Within r2SCAN+rVV10, C6H16Cl2N12O (#36) is found to have a V/N of 9.2 Å³/atom. Experiment gives C6H16Cl2N12O (Cmc21) a volume of 9.78 Å³/atom (210 K, diffraction).
Within MACE-MPA-0 (machine-learned potential), the Fe-Co-Pt-Ni compound Fe5Co5PtNi (#44) ((001) plane strained biaxially by -1%) is found to have a V/N of 12.0 Å³/atom.
CaV2B6 (calcium vanadium boride) (#71) was studied in r²SCAN, where its V/N equals 9.7 Å³/atom.
the Fe-Co compound Fe3Co (#63) was studied in r²SCAN, where its V/N equals 11.4 Å³/atom.
SmUO4 (samarium uranium oxide) (#166) was studied in r2SCAN+U, where its V/N equals 13.3 Å³/atom.
LuNbN2 (lutetium niobium nitride) (#194) was studied in GGA-PBEsol, where its V/N equals 11.4 Å³/atom.
BiNb3(PO4)6 (R3) was studied in r²SCAN, where its V/N equals 14.6 Å³/atom.
Within r²SCAN, the La-Cu-Al compound La2CuAl3 (#194) is found to have a V/N of 21.3 Å³/atom.